Computed values

Task: estimate the r²SCAN result for Pt2BiSbAs2 (space group P2_1).
Answer: formation energy -0.46 eV per atom

Task: estimate the r2SCAN with hybrid band edges result for the a-Ta2Ti2O9/4H-SiC interface (remark: a learned potential made the glass).
Answer: hole barrier 2.076 eV

Task: estimate the r2SCAN+U result for BaMoO3 (space group P4/mmm).
Answer: formation energy -2.64 eV per atom
In experiments on BaMoO3 (Pm-3m), the formation enthalpy is -289 kcal/mol (298 K).

Task: estimate the HSE06 result for orthorhombic perovskite SmScO3.
Answer: volume 12.6 Å³ per atom
Experiment gives SmScO3 (Pnma) a volume of 12.70 Å³/atom (diffraction).